Calculated properties

| compound | space group | case | functional | volume per atom [Å^3/atom] | experimental value |
|---|---|---|---|---|---|
| HgCdRb2Sb2 | P-6m2, hexagonal | - | mBEEF | 38.0 | - |
| SrGa2Ge2O8 | P21/c | - | r²SCAN | 14.8 | volume = 14.67 Å³/atom (diffraction) |
| Ga2Ca3O6 | I4/mmm, tetragonal | under uniaxial strain of +2% in the [100] direction | r²SCAN | 12.4 | - |
| AlAsSiS | P3m1, trigonal | - | PET-MAD-S 1.6+D3(BJ) (machine-learned potential) | 22.1 | - |
| ordered ZnTe0.75Se0.25 | R-3m, rhombohedral | - | r2SCAN+D3(BJ) | 26.8 | - |
| Cd8Ag7Cs | P-31m, trigonal | - | r2SCAN+rVV10 | 23.2 | - |
| SnCl2 | C2/m, monoclinic | - | r2SCAN+rVV10 | 27.0 | SnCl2 (Pnma): volume = 26.49 Å³/atom (diffraction) |
| Na2TlHoBr6 | R3 | - | r2SCAN+rVV10 | 32.1 | - |
| Zn3K2S4 | Ibam, orthorhombic | - | r²SCAN | 22.8 | - |
| InV2C | R-3m, rhombohedral | - | r²SCAN | 13.4 | - |
| BiSn4La3 | I4/mcm, tetragonal | - | r²SCAN | 30.5 | - |
| GaCu | P-3m1, trigonal | - | r²SCAN | 13.9 | - |